DFT results

r²SCAN+rVV10 run on KScRu₂O₆ (P4/mmm, #123), at 12 GPa finished: mean atomic volume = 10.8 Å³/atom
SCAN run on Pb₆SnS₇ (Immm, #71), neutral vacant Pb site (site 3 of 3), 28-atom cell, from the pure elements (remark: doubtful: it includes the strain energy of another functional's geometry) finished: defect formation enthalpy ΔH_f = 1.76 eV
DFT-r2SCAN run on CoIrTe₆ (R-3, #148) finished: calculated band gap = 0.00 eV
r²SCAN+rVV10 run on Tl3Mg2UTe6 (C2/m) finished: stiffness matrix element C44 = 24.5 GPa, stiffness matrix element C55 = 24.1 GPa, stiffness matrix element C66 = 16.1 GPa, stiffness matrix element C15 = -8.7 GPa, stiffness matrix element C25 = 8.0 GPa, stiffness matrix element C35 = 0.1 GPa
DFT-r2SCAN run on HfSbS (C2/m, #12) finished: DOS-weighted average of E − E_F over occupied S 3p states = -4.12 eV
r²SCAN+rVV10 run on CmAs (Fm-3m) finished: absorption cross section per particle volume (C_abs/V) for a small sphere immersed in water, 400 to 700 nm = 11 μm²/μm³, absorption cross section per particle volume (C_abs/V) for a small sphere immersed in water, 700 to 1350 nm = 5.4 μm²/μm³
DFT-r2SCAN run on SrVTeO₆ (P-31c, #163) finished: mean atomic volume = 13.7 Å³/atom
HSE06 + SOC run on Sr₃Ca₃As₄P₂ (P-62m, #189) finished: equilibrium electron-hole pair density of the undoped crystal at room temperature = 3.4e+13 per cm³, equilibrium electron-hole pair density of the undoped crystal at 600 K = 5.9e+16 per cm³, equilibrium electron-hole pair density of the undoped crystal at 900 K = 1e+18 per cm³
r²SCAN+U run on NaSn₂MoF₈ (P-1, #2) finished: on-site magnetic moment m_Mo = 1.75 Bohr magnetons
r²SCAN+rVV10 run on Rb₃GaP₂ (Ibam, #72) finished: effective mass of holes in the a direction = 0.85 m_e, c-axis hole effective mass = 0.99 m_e, m_h* (∥ b) = 5.8 m_e
DFT-HSE06 run on Mg3WN4 (Pmn21), interstitial W finished: (4+/5+) transition level above the valence band = 0.44 eV, (4+/5+) transition level below the conduction band = 4.39 eV, (2+/3+) triple donor level above the valence band = 2.10 eV, (2+/3+) triple donor level below the conduction band = 2.73 eV
DFT-r2SCAN run on La4IrSn (P21/m) finished: density = 7.35 g/cm3
DFT-HSE06 run on MgReO3 (P-1) finished: formation energy = -1.96 eV atom⁻¹
DFT-HSE06 run on LuPtGe₃ (I4mm, #107) finished: calculated band gap = 0.00 eV
r²SCAN+rVV10 run on C₁₄H₁₇NO₃S (P2₁, #4) finished: mean atoms-in-molecules (AIM) basin volume for C = 10.7 Å3, mean atoms-in-molecules (AIM) basin volume for H = 5.8 Å3, mean atoms-in-molecules (AIM) basin volume for O = 17.3 Å3, mean atoms-in-molecules (AIM) basin volume for N = 12.9 Å3, mean atoms-in-molecules (AIM) basin volume for S = 5.1 Å3
r²SCAN with HSE06 band edges run on HgZn₂S₃ (Fdd2, #43), Al incorporated on the Zn sublattice, site 8a at 0 0 1.0 finished: (0/+) donor level above the valence band = 2.09 eV, (0/+) donor level below the conduction band = 0.02 eV
DFT-r2SCAN run on alpha-NaFeO2-type SrHfN2 (R-3m) finished: unit cell dimension a = 3.336 angstrom, unit cell dimension c = 17.71 angstrom, density = 8.585 g/cm3, mean distance to the closest neighbouring atom = 2.345 angstrom, minimum distance from Sr to its nearest neighbors = 2.627 angstrom, distance from strontium to the furthest atom in its first coordination sphere = 2.627 angstrom; vs experiment: a = 3.345, c = 17.678 Å (powder X-ray diffraction)
r²SCAN+U run on BaCoNbO5 (C2/c) (remark: has imaginary modes; without LO-TO splitting) finished: highest optical phonon frequency at Γ = 860 cm⁻¹
DFT-r2SCAN run on FeCoIr₄ (Cmc2₁, #36) finished: DOS at the Fermi level (SOC included) = 0.98 per eV per atom, cohesive energy including spin-orbit coupling = 5.81 eV atom⁻¹
DFT-HSE06 run on Ba₃Pt₂ScO₉ (P-3m1, #164) finished: calculated spin-resolved band gap (one channel) = 2.41 eV
DFT-PBEsol run on SrPd₄In₆ (I-42m, #121) finished: density of states within about 0.4 eV of the Fermi energy = 0.449 states/eV per atom, Hill-averaged shear modulus G_H = 31.38 GPa, E_VRH = 84.01 GPa, elastic stiffness c11 = 134.8 GPa, elastic stiffness c12 = 56.75 GPa, elastic stiffness c13 = 62.83 GPa
r²SCAN + SOC run on monoclinic Ga2S3 (Cc), holes finished: thermopower at 900 K for a doping level of 1e+18 cm⁻³ = 747 μV K⁻¹, thermopower at 900 K for a doping level of 1e+19 cm⁻³ = 548 μV K⁻¹, thermopower at 900 K for a doping level of 1e+20 cm⁻³ = 351 μV K⁻¹, thermopower at 900 K for a doping level of 1e+21 cm⁻³ = 158 μV K⁻¹
DFT-r2SCAN run on Y₃CoIn₃Ge₂ (P-62m, #189) finished: average Bader charge of Y = 1.58 e, average Bader charge of Co = -0.85 e, average Bader charge of In = -0.24 e, average Bader charge of Ge = -1.59 e
r²SCAN+rVV10 run on hexagonal Zr₅Al₃C(10-10)/rhombohedral LaAlO₃(01-12) finished: shortest film–substrate distance = 1.76 angstrom